We ran r2SCAN meta-GGA on BaSiN2 in I-42d and found that its frequency of the lowest Γ-point optical mode (negative values denote imaginary frequencies) is 82.90 1/cm.
When CaAgScCl6 in P-31c is calculated with r²SCAN+rVV10, the EFG tensor eigenvalue V_zz for Ag is 0.32 ×10²¹ V/m², the η of the EFG at Ag is 0.00, the EFG tensor eigenvalue V_zz for Ca is 0.95 ×10²¹ V/m², the η of the EFG at Ca is 0.00, the abs(C_Q) for Ca is 0.937 MHz and the highest NQR transition frequency for Ca is 0.201 MHz.
We ran HISS+SOC on SrCaSb in I4/mmm and found that its cell volume per atom is 34.6 A^3/atom.
We ran r²SCAN+rVV10 on C7H4ONBr in P21 and found that its calculated E_g^dir is 2.78 eV.
We ran r²SCAN+rVV10 with HSE06 band edges on interstitial hydrogen (H(i)) in Ca2Sb2S5 in P21/c (under the most favorable growth conditions for the defect) and found that its defect formation energy at the valence band maximum (q = +1) is 0.38 eV and its defect formation energy at the valence band maximum (q = -1) is 2.76 eV.
When bcc Cr ((001) biaxial strain, ε = +1%) is calculated with MEAM (force field), the cell volume per atom is 12.1 A^3/atom. In experiments on unstrained Cr (Im-3m), the volume is 11.99 Å³/atom (diffraction).
We ran r²SCAN+rVV10 on ZrHTeI in R3m and found that its electron density-of-states effective mass is 3.0 m₀, its effective density of states at the conduction band edge at room temperature is 1.3e+20 cm^-3, its spacing of the two lowest CBs is 0.57 eV, its m_h is 0.67 m₀, its effective hole mass for density of states calculations is 2.6 m₀ and its valence band effective density of states N_v at room temperature is 1.1e+20 cm^-3.
We ran rev-vdW-DF2 on tellurium replacing selenium (TeSe) (site 6 of 7) in ordered TiPtS0.5Se3.5 in P3m1 (1 out of 21) and found that its electronic DOS in a window of about ±0.4 eV centered on the Fermi energy is 0.344 states/eV per atom.